{"compound": "Th3P4-type Th3Sb4", "method": "PBEsol, quasi-harmonic to first order", "direction-averaged linear CTE at 300 K from PBEsol [ppm/K]": 8.9, "mean linear CTE (300–1000 K, PBEsol) [ppm/K]": 9.0, "mode-averaged Grüneisen parameter at 300 K calculated with the PBEsol functional": 1.64, "thermal pressure coefficient αK_T at 300 K (PBEsol) [MPa/K]": 2.30}
{"compound": "Ca3NSb", "space_group": "Pm-3m, no. 221", "method": "GGA-PBEsol", "frequency of the lowest Γ-point optical mode (negative values denote imaginary frequencies) [cm^-1]": 113.9, "direction-averaged lattice contribution to the thermal conductivity at 300 K [W m-1 K-1]": 6.392, "isotopically pure lattice thermal conductivity κ_pure at 300 K, averaged over x, y and z [W m-1 K-1]": 6.499}
{"compound": "BaMg2Sb2", "space_group": "I4/mmm", "method": "r²SCAN", "total magnetic moment per atom [μB/atom]": 0.00}
{"compound": "Tl2Pb2Te3", "space_group": "Fdd2, no. 43", "method": "HSE", "theoretical E_g [eV]": 0.98}
{"compound": "ScO", "space_group": "Fm-3m", "method": "r²SCAN", "crystallographic density D_x [g/cm3]": 4.61, "energy above the convex hull of competing phases [meV atom⁻¹]": 98, "atomisation energy per atom [eV/atom]": 6.55, "DOS(E_F) [per eV per atom]": 0.45}
{"compound": "MnCrSBr2", "space_group": "Cm, no. 8", "method": "r2SCAN+rVV10", "volume per atom [A^3/atom]": 22.4}
{"compound": "Ba3Al2Si2", "space_group": "Immm, no. 71", "method": "MACE-MPA-0 (machine-learned potential)", "volume per atom [A^3/atom]": 31.3, "expt.": "volume = 29.86 Å³/atom (diffraction)"}
{"compound": "TiTaCu2", "space_group": "P-6m2", "method": "GGA-PBEsol", "theoretical E_g [eV]": 0.00}
{"compound": "LaNiPO", "space_group": "P4/nmm, no. 129", "method": "r²SCAN", "total magnetic moment per atom [μB/atom]": 0.00}
{"compound": "antifluorite lithia", "system": "(001) biaxial strain, ε = -2%", "method": "GGA-PBEsol", "m_e* [m_0]": 0.50}
{"compound": "CsCl-type cesium iodide", "method": "GGA-PBEsol", "hole eff. mass (directional harmonic avg.) [m_0]": 0.856, "Voigt–Reuss–Hill shear modulus [GPa]": 7.89, "aggregate Young's modulus Y (VRH) [GPa]": 19.62, "second-order elastic constant C11 [GPa]": 24.84, "second-order elastic constant C12 [GPa]": 6.74, "expt.": "shear modulus = 7.1 GPa (cubic, 293 K, polycrystal average from single-crystal data), Young's modulus = 18 GPa (cubic, 293 K, polycrystal average from single-crystal data), C11 = 24.62 GPa (CsCl type, single crystal, 286 K), C12 = 6.59 GPa (CsCl type, single crystal, 286 K)"}
{"compound": "MgIn2GeN4", "space_group": "I-4, no. 82", "method": "PET-OMAD-S (machine-learned potential)", "frequency of the lowest Γ-point optical mode (negative values denote imaginary frequencies) [cm^-1]": 129.8}
{"compound": "Sr2SbI", "space_group": "R3m, no. 160", "method": "HSE", "theoretical E_g [eV]": 1.83}
{"compound": "LuGaSeS", "space_group": "R3m", "method": "HSE", "theoretical min. direct gap [eV]": 2.28}
{"compound": "SrCaS2", "space_group": "P4/mmm, no. 123", "method": "DFT-LDA", "Voigt–Reuss–Hill shear modulus [GPa]": 40.31, "aggregate Young's modulus Y (VRH) [GPa]": 99.53, "maximum zone-centre phonon frequency ω_max of the modelled cell [cm^-1]": 262.4, "polycrystalline Poisson's ratio ν (Hill average)": 0.234, "longitudinal acoustic velocity (polycrystalline average) [km/s]": 5.888, "shear sound speed (polycrystalline) [km/s]": 3.467}
{"compound": "Si2O2NF", "space_group": "Cc", "method": "optB86b-vdW", "total magnetic moment per atom [μB/atom]": 0.00}
{"compound": "hcp cadmium metal (0001)", "space_group": "P63/mmc, no. 194", "system": "slab thickness = 16.9 Å", "method": "MACE-MPA-0 (machine-learned potential)", "surface formation energy [J/m2]": 0.21, "expt.": "Cd (phase not stated): mean surface energy = 0.67 J/m² (573 K)"}
{"compound": "Tl2BaGeTe4", "space_group": "I-42m, no. 121", "method": "r2SCAN+rVV10", "crystallographic density D_x [g/cm3]": 6.84, "atomisation energy per atom [eV/atom]": 3.32}
{"compound": "LiCo2Ge", "space_group": "Fm-3m", "method": "r²SCAN", "crystallographic density D_x [g/cm3]": 7.71, "energy above the convex hull of competing phases [meV atom⁻¹]": 98, "atomisation energy per atom [eV/atom]": 3.80, "DOS(E_F) [per eV per atom]": 0.37}
{"compound": "KPt2Ga3", "space_group": "R-3m", "method": "HSE06+D3", "formation energy per atom [eV/atom]": -0.42}
{"compound": "KBiTi2O6", "space_group": "Imm2, no. 44", "method": "r²SCAN", "volume per atom [A^3/atom]": 13.9}
{"compound": "PtGe4S4", "space_group": "I-4", "method": "r²SCAN", "crystallographic density D_x [g/cm3]": 4.76, "energy above the convex hull of competing phases [meV atom⁻¹]": 224, "atomisation energy per atom [eV/atom]": 3.87}
{"compound": "La2Ge5Si", "space_group": "Amm2, no. 38", "method": "r2SCAN+rVV10", "crystallographic density D_x [g/cm3]": 6.48, "atomisation energy per atom [eV/atom]": 4.68, "DOS(E_F) [per eV per atom]": 0.381}
{"compound": "Ta2WN3", "space_group": "P-62m, no. 189", "method": "MS2", "density of electronic states g(E) within roughly 0.2 eV on either side of the Fermi level [states/eV per atom]": 0.481}
{"compound": "TaWMoAl", "space_group": "F-43m, no. 216", "method": "EAM (force field)", "Voigt–Reuss–Hill shear modulus [GPa]": 68.24, "aggregate Young's modulus Y (VRH) [GPa]": 184.3, "second-order elastic constant C11 [GPa]": 273.6, "second-order elastic constant C12 [GPa]": 171.8, "second-order elastic constant C44 [GPa]": 83.02, "polycrystalline Poisson's ratio ν (Hill average)": 0.351}
{"compound": "elpasolite K2NaScF6", "method": "r2SCAN+rVV10", "volume per atom [A^3/atom]": 14.7, "expt.": "volume = 15.20 Å³/atom (diffraction)"}
{"compound": "alpha-boron suboxide", "system": "(0001) biaxial strain, ε = -3%", "method": "GGA-PBEsol", "remark": "doubtful", "hole eff. mass (directional harmonic avg.) [m_0]": 0.558}
{"compound": "Zr2N2ICl", "space_group": "P2/m", "method": "r2SCAN+rVV10", "formation energy per atom [eV/atom]": -1.94}
{"compound": "NiZrS2", "space_group": "P3m1, no. 156", "method": "r²SCAN", "volume per atom [A^3/atom]": 17.0}
{"compound": "TiVSi2", "space_group": "P4/mmm, no. 123", "method": "GGA-PBEsol", "frequency of the lowest Γ-point optical mode (negative values denote imaginary frequencies) [cm^-1]": 101.8}
{"compound": "In5P2As3", "space_group": "Imm2, no. 44", "system": "neutral indium self-interstitial (In_i), 30-site supercell, all Δμ = 0 relative to the elemental phases", "method": "r2SCAN+rVV10", "remark": "doubtful: it includes the strain energy of another functional's geometry", "energy of formation [eV]": 2.67}
{"compound": "Co5Pt", "space_group": "R32, no. 155", "method": "r²SCAN", "largest atom-resolved magnetic moment [μ_B]": 2.00, "saturation magnetization [T]": 1.60, "abs(P(E_F)) [%]": 63, "energy gain of the FM state over the most stable alternative spin configuration [meV per magnetic atom]": 155}